Computed values

- LiHCO3 (P-1): HSE calculated band gap 7.40 eV
- RbCuPaSe3 (Cmcm): HSE calculated band gap 2.11 eV
- melilite-type Ba$_{2}$ZnGe$_{2}$O$_{7}$: HSE calculated band gap 5.04 eV
- SrMnO$_{3}$ (P6$_{3}$/mmc): r2SCAN+U calculated band gap 1.56 eV; vs observed: SrMnO3 (4H hexagonal perovskite, P63/mmc): band gap = 2.5 eV (film, UV-Vis transmission)
- C$_{15}$H$_{18}$N$_{4}$ (P$\bar{1}$): HSE calculated band gap 2.31 eV
- Pt$_{6}$AsS$_{11}$ (P2/m): HSE calculated band gap 0.00 eV
- Sc$_{2}$MgNi$_{2}$ (P4/mbm): r²SCAN calculated band gap 0.00 eV
- RbLiRuO₄ (P6₃, No. 173): HSE calculated band gap 2.67 eV
- Li$_{2}$CePuF$_{8}$ (I$\bar{4}$): HSE calculated band gap 3.71 eV
- NaCuScCl$_{6}$ (C2): HSE calculated band gap 2.96 eV
- In$_{0.933}$B$_{0.067}$N (P6$_{3}$mc), randomly mixed alloy: HSE calculated band gap 0.27 eV
- LaPtBeO (P4/nmm): GGA-PBEsol calculated band gap 0.00 eV
- In$_{2}$Al$_{3}$GaN$_{2}$As$_{4}$ (P1): r²SCAN calculated band gap 0.00 eV
- Hg2CdO3 (Cmc21): GGA-PBEsol calculated band gap 0.00 eV
- NaAc2InTe4 (P2/m): HSE calculated band gap 1.09 eV
- La$_{2}$Y$_{3}$Sn$_{2}$ (C2/m): r²SCAN calculated band gap 0.00 eV
- Cu4CdHgSn2Te8 (Amm2): SCAN0 calculated band gap 1.07 eV
- SnHfBr$_{6}$ (C2/m): HSE06+D3 calculated band gap 3.10 eV
- SrPu(PO$_{4}$)$_{2}$ (C2/m): HSE calculated band gap 2.97 eV
- HfZr2Rh6Ga3 (Immm), at 7.5 GPa: HSE calculated band gap 0.00 eV
- RbCrSe$_{2}$ (R$\bar{3}$m): r2SCAN+rVV10 calculated band gap 1.27 eV
- Zn$_{8}$Si (I4/mmm), at the lattice parameters of Cu$_{8}$Si: MS-B86bl calculated band gap 0.00 eV
- Tl₃UCl₇ (P1, No. 1): r2SCAN+U calculated band gap 1.64 eV
- CuF$_{3}$ (P6$_{3}$22), (10$\bar{1}$0) in-plane biaxial strain of -3%, no out-of-plane cell relaxation: PBEsol+DMFT calculated band gap 4.14 eV
- hexagonal FeInO$_{3}$ (P6$_{3}$/mmc): HSE calculated band gap 3.09 eV
- Ca4N2HCl (R-3m): evGW0@r2SCAN calculated band gap 3.56 eV
- Lu$_{4}$CSeS (Imma): WC calculated band gap 0.00 eV
- PdSe$_{2}$ (P6$_{3}$/mmc): rVV10 calculated band gap 0.00 eV; vs observed: PdSe2 (layered pentagonal, Pbca): band gap = 0.5 eV (optical transmission and reflection)
- Cd3ZnS4 (P-43m): TASK calculated band gap 2.83 eV
- Cs$_{2}$Ga$_{6}$Ge$_{3}$S$_{14}$ (P$\bar{3}$m1): HSE calculated band gap 2.37 eV
- BaPtGaSn$_{2}$ (Fmm2): HSE calculated band gap 0.00 eV
- half-Heusler VCoSn (F$\bar{4}$3m): r²SCAN calculated band gap 0.86 eV